{"formula": "K3Ga2P3O12 (Pna21, 80 atoms per cell, 293 K, diffraction)", "source": "measured", "unit cell volume [Å³]": 1237}